First-principles data

As measured, Mn2Ga5 (P4/mbm) at ambient pressure has a volume of 15.19 Å³/atom (293 K, diffraction). DFT-PBEsol gives Mn2Ga5 (P4/mbm, #127) (P = 12 GPa) a volume of 13.2 Å³/atom.